Simulation summary

The (0001) face of Ba3V2O8 (R-3m, rhombohedral) was studied in r2SCAN, where its surface ionization energy equals 4.7 eV.

The vacancy–hydrogen complex (Vac(O)–H(i)) in InGaZnO4 (P2/m, monoclinic) (ordered alloy structure) was studied in HSE06, where its binding energy (positive if they attract) (Fermi level at the conduction band's bottom) equals 1.05 eV and its binding energy (positive if they attract) (between neutral defects) equals 1.05 eV.

Within r2SCAN, Sc8C3NS4 (R-3m, rhombohedral) (remark: metallic, and in good metals electrons carry most of the heat) is found to have a bulk over shear modulus of 1.35, a longitudinal sound speed of 8.55 km/s, a transverse sound speed of 5.22 km/s, a mean sound speed of 5.76 km/s, a Debye temperature of 696 K and a minimum lattice thermal conductivity of 1.7 W/(m K).

C8H24O4P2S (P42/nmc, tetragonal) was studied in r2SCAN+rVV10, where its gap slope with pressure equals 156 meV/GPa, its calculated gap slope with log volume equals -2.80 eV, its calculated least direct gap slope with log volume equals -2.79 eV and its hydrostatic bulk modulus equals 18.0 GPa.

Cu2MgHfO4 (Pnnm) was studied in r2SCAN+U, where its net moment equals 0.0 μB/atom.

Cu2ZnF8 (P4/mcc) was studied in r2SCAN, where its electron mass (in the ab plane) equals 6.5 m_e and its electron mass (along c) equals 1.4 m_e.

Within r2SCAN, a random alloy of La2Bi0.467Te0.533O2 (I4/mmm) is found to have an energy of formation of -3.1 eV/atom.

Within r2SCAN+SOC, YTiCo4 (F-43m, cubic) is found to have an orbital moments (spins along a, Y) of -0.009 μB, an orbital moments (spins along a, Ti) of -0.032 μB and an orbital moments (spins along a, Co) of 0.075 μB.

HfZrMo4 (F-43m) was studied in PBEsol, where its density of states within about 0.2 eV of the Fermi level equals 0.532 states/eV per atom.

Within r2SCAN+rVV10, Tl3NpPu2Te6 (C2/m, monoclinic) is found to have a volume of 36 Å³/atom.

Ba2V2Te2O11 (P21/m, monoclinic) was studied in BEEF-vdW, where its calculated least direct gap equals 3.25 eV.

Within r2SCAN+SOC, holes in As5Te7I (Cm) (remark: The undoped crystal's own electrons and holes change the coefficient by 10 μV/K or more up to 10¹⁹ per cm³ at 600 K and up to 10²⁰ at 900 K, and the second set's often at heavier doping and lower temperature too. Those values, of which some even have their sign reversed, hang on the gap, and on giving electrons and holes the same relaxation time. r2SCAN usually makes a gap too narrow. HSE06 gives these bands a gap of 0.57 eV) is found to have a highest power factor over relaxation time (300 K) of 11 ×10¹⁰ W/(m K² s), a highest power factor over relaxation time (600 K) of 17 ×10¹⁰ W/(m K² s) and a highest power factor over relaxation time (900 K) of 21 ×10¹⁰ W/(m K² s).

ordered Ba0.5Ca0.5BiO2I (Amm2, orthorhombic) was studied in PBEsol, where its mean electronic relative permittivity equals 5.181 and its long-wavelength refractive index (mean over directions) equals 2.276.

N on O's site in beta-TeO2 (Pbca) (site 8c at 0.14 0.17 0.97, in the growth that favours it most) was studied in r2SCAN+rVV10 with HSE06 band edges, where its formation energy with Fermi level at valence band top (charge +1) equals 2.81 eV, its formation energy with Fermi level at valence band top (charge 0) equals 3.68 eV and its formation energy with Fermi level at valence band top (charge -1) equals 4.68 eV.

KLiBaCaH6 (F-43m) was studied in an estimate of Ce³⁺'s light (PBEsol ΔSCF and a learned potential's force constants, scaled to measurement) (remark: in a strongly distorted host), where its estimated energy of Ce³⁺'s 5d-4f emission equals 1.00 eV.

a RuAl(100) (Pm-3m)/BaS3(001) (P-421m) junction was studied in r2SCAN+rVV10, where its shortest distance across equals 2.27 Å and its interface dipole equals -0.38 eV.

Within r2SCAN, Sc8CoAl3 (P63mc, hexagonal) is found to have a field gradient Vzz (Co) of 1.09 ×10²¹ V/m², a field gradient's asymmetry (Co) of 0.00, a quadrupole coupling size (Co) of 11.1 MHz, a highest NQR line (Co) of 2.37 MHz, a field gradient Vzz (Al) of 1.09 ×10²¹ V/m² and a field gradient's asymmetry (Al) of 0.47.

Hydrogen in an interstitial position (H(i)) in wolframite InTaO4 (P2/c, monoclinic) was studied in r2SCAN with HSE06 band edges, where its emission width at 300 K (hole capture at charge 0) equals 0.66 eV.

Within r2SCAN, SrEuCu2S2F2 (P4mm, tetragonal) is found to have a net moment of 0.9 μB/atom.

Within r2SCAN, Ru4Al3Ge (Pmmm, orthorhombic) is found to have a bulk modulus of 228 GPa.

Within r2SCAN+rVV10, CsSnS3 (P-1, triclinic) (at a temperature of 300 K) is found to have a frequency below which heat is carried (50%) of 26 cm-1 and a frequency below which heat is carried (90%) of 144 cm-1.

Within r2SCAN, Sc2TiGeN (P4/mmm, tetragonal) (in the Sc2TiSnN lattice) is found to have a net moment of 0.3 μB/atom.

C3H7ClFN (P21/c, monoclinic) was studied in r2SCAN+rVV10, where its bulk over shear modulus equals 2.08, its longitudinal sound speed equals 4.21 km/s, its transverse sound speed equals 2.28 km/s, its mean sound speed equals 2.54 km/s, its Debye temperature equals 366 K and its minimum lattice thermal conductivity equals 1.1 W/(m K).

Within r2SCAN and r2SCAN+rVV10, GaPTeSe3 (P1, triclinic) is found to have a highest polar longitudinal frequency of 420 cm-1.

NaSrYBr6 (P-31c, trigonal) was studied in r2SCAN+rVV10, where its electron mass (in the ab plane) equals 1.7 m_e and its electron mass (along c) equals 6.9 m_e.

CaMg2Ni9 (R-3m, rhombohedral) was studied in r2SCAN, where its log moment slope with log volume equals 1.57 and its hydrostatic bulk modulus equals 136 GPa.

Within r2SCAN, monoclinic SiP2O7 is found to have a mean on site force constant (Si) of 486 N/m, a mean on site force constant (P) of 1081 N/m and a mean on site force constant (O) of 434 N/m.

Within r2SCAN, Ba4GeAs4 (P-43n, cubic) (temperature: 300) is found to have a lattice thermal conductivity in its best direction at 300 K by the Boltzmann equation in r2SCAN of 1.26 W/(m K), a mean lattice thermal conductivity with one isotope of each element at 300 K by the Boltzmann equation in r2SCAN of 1.26 W/(m K), a share of the heat-carrying phonons' scattering that is by four-phonon collisions at 300 K by the Boltzmann equation in r2SCAN of 2.9 %, a free path beyond which half of the heat is carried at 300 K by the Boltzmann equation in r2SCAN of 69.8 nm, a lattice thermal conductivity along a at 300 K by the Boltzmann equation in r2SCAN of 1.26 W/(m K) and a lattice thermal conductivity along b at 300 K by the Boltzmann equation in r2SCAN of 1.26 W/(m K).

Hf2ZrNiPd3As4 (Pm) was studied in r2SCAN, where its mean Bader basin volume (Hf) equals 13.7 Å³, its mean Bader basin volume (Zr) equals 14.1 Å³, its mean Bader basin volume (Ni) equals 13.1 Å³, its mean Bader basin volume (Pd) equals 18.4 Å³ and its mean Bader basin volume (As) equals 21.0 Å³.

Within HSE06, ordered CdS0.375Se0.625 (R3m, rhombohedral) is found to have an energy of formation of -0.8 eV/atom.

ordered Ga0.5Al0.5N (Pmc21, orthorhombic) was studied in r2SCAN, where its highest phonon frequency equals 848 cm-1, its highest longitudinal phonon frequency at gamma equals 848 cm-1, its mean phonon frequency equals 476 cm-1, its Debye temperature of the mean phonon frequency equals 913 K, its widest phonon gap equals 75 cm-1 and its zero point energy equals 88.5 meV/atom.

C6H8BaN6O8 (P-1) was studied in r2SCAN+rVV10, where its nearest neighbours (O–H) equals 0.97 Å, its nearest neighbours (N–H) equals 1.03 Å, its nearest neighbours (C–O) equals 1.24 Å, its nearest neighbours (C–N) equals 1.34 Å and its nearest neighbours (Ba–O) equals 2.72 Å.